Computed values

## Hf₂PtS₆ (space group P3̄m1), point defect P_S (site 3 of 3), 1/24 substitution
DFT (PBEsol) results
calculated largest gap near EF: 0.383 eV
calculated HOMO-LUMO gap: 0.000 eV

## Y₄Ni₂InSi₄ (space group C2/m)
r2SCAN meta-GGA results
mean Bader basin volume V_Bader of Y: 15.6 Å3
mean Bader basin volume V_Bader of Ni: 16.0 Å3
mean Bader basin volume V_Bader of In: 27.9 Å3
mean Bader basin volume V_Bader of Si: 21.9 Å3

## Fe₂CoAl (space group Immm)
r2SCAN meta-GGA results
largest local moment: 2.70 μ_B
μ0M: 1.58 T
absolute value of the spin polarization at EF: 40 %
FM stabilisation energy against the most favourable competing order: 97 meV per magnetic atom

## CaSnN2 (space group Fd-3m)
r2SCAN meta-GGA results
calculated smallest valence-to-conduction band separation at the same k-point: 2.24 eV
expt.: CaSnN2 (R-3m): band gap 2.3 eV (UV-vis diffuse reflectance)

## RbAgTiF6 (space group P312)
r²SCAN shifted to the HSE06 gap results
refractive index in the long-wavelength limit: 1.49
high-frequency dielectric constant: 2.21
n at 589 nm: 1.50
static electronic birefringence: 0.030
birefringence (λ = 589 nm): 0.036
Abbe no.: 44

## Ir₂GaSn (space group P6̄m2)
SCAN+rVV10 results
electronic density of states near the Fermi level (within about 0.4 eV): 0.552 states/eV per atom

## Ba₂Pd₂In₃ (space group C2/m)
r2SCAN meta-GGA results
resistivity–mean free path product along the worst axis: 30.4 ×10⁻¹⁶ Ω m²

## TlO(OH) (space group Pmn2₁)
r2SCAN meta-GGA results
principal component of the electric field gradient at the thallium site: -10.6 ×10²¹ V/m²
quadrupole asymmetry parameter for thallium: 0.69
principal component of the electric field gradient at the hydrogen site: 2.38 ×10²¹ V/m²
quadrupole asymmetry parameter for hydrogen: 0.05
abs(CQ) for H: 0.165 MHz
highest H NQR frequency: 0.125 MHz

## LaPd₄Sn₂ (space group P4₂/mnm), (001) surface, 6.3-Å-thick slab
HSE06 hybrid DFT results
calculated band gap Eg: 0.00 eV

## CuMg₃₁O₃₂ (space group Pm3̄m)
r2SCAN meta-GGA results
energy above the hull (EAH): 9 meV/atom
E_coh per atom: 5.20 eV/atom
theoretical density: 3.71 g/cm³

## NaNO₃ (space group R32)
MS-B86bl results
mean atomic volume: 14.2 Å³/atom
expt.: NaNO3 (R-3c): volume 12.50 Å³/atom (diffraction)

## CsAgZnCl₄ (space group P2₁/m)
r²SCAN+rVV10 results
calculated band gap Eg: 3.54 eV

## Ba₅Ti₂N₆ (space group P1̄), at a temperature of 300 K
r2SCAN meta-GGA results
a-axis lattice thermal conductivity of a single 100 nm grain: 0.99 W/(m·K)
lattice thermal conductivity along the b axis within a single 100 nm grain: 1.1 W/(m·K)
intragrain lattice thermal conductivity along c for a grain size of 100 nm: 1.1 W/(m·K)

## BaNb₂As₂ (space group I4/mmm)
r2SCAN meta-GGA results
mean atomic volume: 23.6 Å³/atom

## LiMoS2 (space group P-1)
HSE06 with spin–orbit coupling results
intrinsic Seebeck coefficient along the direction of highest electrical conductivity at 900 K: -376 μV/K
thermopower S at 900 K (undoped, direction of second-highest electrical conductivity): -594 μV/K
undoped Seebeck coefficient along the third-best conducting direction at 900 K: -479 μV/K

## Ta₄Nb₃Pt (space group P4/mmm)
r2SCAN meta-GGA results
calculated band gap Eg: 0.00 eV